DFT results

At the revPBE level, NaCl-type YbTe shows a lattice constant a of 6.383 Å. When it is measured, a = 6.357 Å.

According to HSE06 + SOC, electrons in Na2SiO2(OH)2·4H2O [P-1] has a highest power factor over relaxation time (300 K) of 3.0 ×10¹⁰ W/(m K² s), a highest power factor over relaxation time (600 K) of 8.3 ×10¹⁰ W/(m K² s) and a highest power factor over relaxation time (900 K) of 15 ×10¹⁰ W/(m K² s).

At the r2SCAN meta-GGA level, PbCr<sub>5</sub>S<sub>8</sub> [C2/m] shows a magnetic moment of 0.00 μB per atom.

At the r2SCAN+U level, Mn(BF4)2 [Pnma] shows a mean spins with what they induce (Mn) of 5 μB.

According to HSE06+D3(BJ), C<sub>7</sub>H<sub>8</sub>N<sub>4</sub>Te [P2<sub>1</sub>] (remark: doubtful) has a hole mass (harmonic mean over directions) of 4.919 m_e.

At the HSE03 level, tetragonal AgInSe<sub>2</sub> (uniaxial [110] strain of -1.5%) shows a theoretical band gap of 0.81 eV. Experiment gives unstrained AgInSe2 (chalcopyrite, I-42d) a band gap of 1.23 eV (200 K, optical absorption).

According to r2SCAN meta-GGA, BaAu<sub>4</sub>Zn<sub>2</sub> [I4/mmm] has a mean interband ε2 from 800 to 2500 nm of 32.

According to r2SCAN meta-GGA, a (001)-oriented Lu<sub>2</sub>HgO<sub>4</sub> surface [C2/m] has a surface energy of 0.67 J/m².

According to r2SCAN+rVV10 with HSE06 band edges, Te on Se's site in Mg2TeSe [Cm] (site 2a at 0.93 0 0.29, in the growth that favours it most) has a formation energy with Fermi level in mid gap of -0.09 eV.

According to r2SCAN meta-GGA, Sc2MgZr4 [Cmmm] has a log moment slope with log volume of 11.6 and a hydrostatic bulk modulus of 62.6 GPa.

At the r2SCAN meta-GGA level, Co<sub>3</sub>Ni<sub>3</sub>Rh<sub>2</sub> [Pmmn] shows a resistivity times mean free path along worst axis of 14.9 ×10⁻¹⁶ Ω m² and a spin polarisation of current of 62 %.

At the r2SCAN meta-GGA level, Sc<sub>4</sub>CP<sub>2</sub> [Pbam] shows a bulk modulus of 106 GPa.

According to r2SCAN meta-GGA, La<sub>5</sub>Ni<sub>4</sub> [C2/m] has an elastic constant (C11) of 46.4 GPa, an elastic constant (C12) of 27.9 GPa, an elastic constant (C13) of 32.1 GPa, an elastic constant (C22) of 82.4 GPa, an elastic constant (C23) of 36.0 GPa and an elastic constant (C33) of 55.4 GPa.

At the r2SCAN shifted to the HSE06 gap level, BaPd(SO<sub>4</sub>)<sub>2</sub> [C2/m] shows a refractive index at long wavelengths of 1.68, an electronic permittivity of 2.82, a refractive index at 589 nm of 1.70, a birefringence at long wavelengths of 0.142, a birefringence at 589 nm of 0.163 and a Abbe number of 36.

At the HSE06 hybrid DFT level, WAl [P63/mmc] shows a theoretical band gap of 0.00 eV.

At the r2SCAN+U level, a disordered solid solution of NiW<sub>0.25</sub>Mo<sub>0.75</sub>O<sub>4</sub> [P2/c] shows a mixing energy of -0.2 meV/atom, an interaction parameter of -0.005 eV per shared site, a net spin moment of 0.00 μB/atom, a density of 6.26 g/cm³ and a volume above Vegard's law of -0.1 %.

At the r2SCAN+rVV10 level, Bi<sub>3</sub>SbTe<sub>6</sub> [R-3m] (at a temperature of 300 K) shows a lattice thermal conductivity (a) of 1.6 W/(m K), a lattice thermal conductivity (b) of 1.6 W/(m K) and a lattice thermal conductivity (c) of 0.59 W/(m K). Experiment gives Bi1.5Sb0.5Te3 (alloy, R-3m) a thermal conductivity of 0.79 W/(m K) (single crystal, in the basal plane, 298 K, lattice part, p-type).

At the r2SCAN with HSE06 band edges level, a native oxygen interstitial in beta-CaB<sub>4</sub>O<sub>7</sub> (remark: further charges may be stable) shows a zero phonon line (electron capture at charge 0) of 4.44 eV and a classical barrier to nonradiative capture (electron capture at charge 0) of 0.01 eV.

According to r2SCAN meta-GGA, NaIn<sub>5</sub>Br<sub>6</sub> [C2/m] has a r2SCAN gap without the coupling of 1.25 eV.

According to r2SCAN+U, Li<sub>4</sub>CoTiO<sub>6</sub> [C2] has a formation energy of -2.26 eV per atom.

According to r2SCAN meta-GGA, Y<sub>2</sub>RhIrGa<sub>4</sub> [Amm2] has an interband ε2 (0.5 eV) of 42, an interband ε2 (0.75 eV) of 33, an interband ε2 (1 eV) of 25, an interband ε2 (1.25 eV) of 23, an interband ε2 (1.5 eV) of 16 and an interband ε2 (2 eV) of 17.

According to PET-MAD-S 1.6 (machine-learned potential), Mg<sub>2</sub>HfZrAu<sub>4</sub> [P4/mmm] has a lowest optical phonon at the zone centre (negative if imaginary) of -35.16 cm⁻¹.

At the r2SCAN meta-GGA level, V8Ir [I4/mmm] shows a volume of 13.2 Å³ per atom.

At the GGA-PBEsol level, MnTiF6 [P-1] shows a largest spin moment on one atom of 4.285 μB.

According to r2SCAN+rVV10, amorphous Si<sub>0.41</sub>B<sub>0.29</sub>Ca<sub>0.16</sub>Y<sub>0.14</sub>O<sub>x</sub> (remark: a learned potential made the glass; this method failed its lab check; its conductivities tend to be low) has a Allen-Feldman thermal conductivity (100 K) of 0.400 W/(m K), a Allen-Feldman thermal conductivity (150 K) of 0.527 W/(m K), a Allen-Feldman thermal conductivity (200 K) of 0.611 W/(m K), a Allen-Feldman thermal conductivity (250 K) of 0.669 W/(m K), a Allen-Feldman thermal conductivity (400 K) of 0.773 W/(m K) and a Allen-Feldman thermal conductivity (500 K) of 0.812 W/(m K).

At the r2SCAN meta-GGA level, CaZrO<sub>3</sub> [P4mm] shows a volume of 14.2 Å³ per atom. Measurements on CaZrO3 (Pm-3m) find a volume of 12.99 Å³/atom (diffraction).

According to r2SCAN+rVV10, α-As<sub>2</sub>Te<sub>3</sub> has a volume of 29.3 Å³ per atom. As measured, it has a volume of 28.25 Å³/atom (diffraction).

According to r2SCAN+rVV10, amorphous Si<sub>0.5</sub>Al<sub>0.28</sub>Mg<sub>0.13</sub>Ti<sub>0.09</sub>O<sub>x</sub> (remark: a learned potential made the glass) has a density of 2.660 g/cm³, a Young's modulus of 84.3 GPa, a mean coordination of the cations of 4.26, a mean bond length of 1.756 Å and a formation energy of -3.04 eV/atom.

According to r2SCAN+rVV10, C<sub>10</sub>H<sub>14</sub>CuN<sub>2</sub>O<sub>7</sub>S<sub>2</sub> [P-1] has a volume of 9.5 Å³ per atom.

According to r2SCAN meta-GGA, Ba<sub>2</sub>CuGa<sub>7</sub> [P4mm] (remark: metallic, and in good metals electrons carry most of the heat) has a bulk over shear modulus of 1.70, a longitudinal sound speed of 3.99 km/s, a transverse sound speed of 2.29 km/s, a mean sound speed of 2.54 km/s, a Debye temperature of 271 K and a minimum lattice thermal conductivity of 0.61 W/(m K).

At the GGA-PBEsol level, a (100) slab of CaRuCuSi<sub>2</sub> (film thickness ~8 Å) shows a work function of 3.97 eV.

According to r2SCAN meta-GGA, ZrCoPt<sub>2</sub> [P4/mmm] has a log moment slope with log volume of 1.69 and a hydrostatic bulk modulus of 207 GPa.